Simulation summary

* NaSrFe2O6 (space group Fm-3m): r²SCAN net magnetic moment μ 0.78 μB per atom
* NaO3Br (space group P2_13), (001) face, slab thickness = 13.3 Å: r²SCAN surface ionization energy 7.09 eV
* H2NiO2 (space group P-3m1), sheet, 3 layers: rev-vdW-DF2 energy of cleavage 0.55 J m⁻²
* lithium perchlorate (LiClO4) (space group Pna2_1): r²SCAN mean atomic volume 12.0 Å3/atom; vs experimental value: LiClO4 (Pnma): volume 12.05 Å³/atom (diffraction)